Computed values

Compound  Symmetry  System  Method  Calculated lowest direct band-gap energy E_dir [eV]  expt.
Bi2VAsO8  I-4  -  HSEsol  3.652  -
Bi2O2Te  I4/mmm  (101) surface, 7.6 Å film  GGA-PBE  1.147  -
trigonal TiSi7C8  P3m1  -4.5% biaxial strain in the (0001) plane, other dimensions held  DFT-LDA  1.351  -
wurtzite boron phosphide  -  -  GW (G0W0@PBE)  3.588  BP (F-43m): smallest direct gap 4.25 eV (film, photo- and electroreflectance)
GaAl2N3  I4/mmm  -  GGA-PBE  3.134  GaAl2N3 (alloy, P63mc): band gap 4.87 eV (film, optical transmittance and reflectance)
ZnO (zinc oxide)  -  +3.6% biaxial strain in the (0001) plane  GW (G0W0@PBE)  1.937  unstrained ZnO (P63mc): band gap 3.37 eV (300 K)
vacancy-ordered double perovskite rubidium hexachlorostannate  Fm-3m  at 2 GPa  DFT-LDA  2.123  Rb2SnCl6 (Fm-3m) at ambient pressure: optical gap 4.42 eV (powder, diffuse reflectance)
zinc-blende InP  F-43m  +2.4% uniaxial strain along [111]  HSE03  1.115  unstrained InP (F-43m): band gap 1.34 eV (298 K)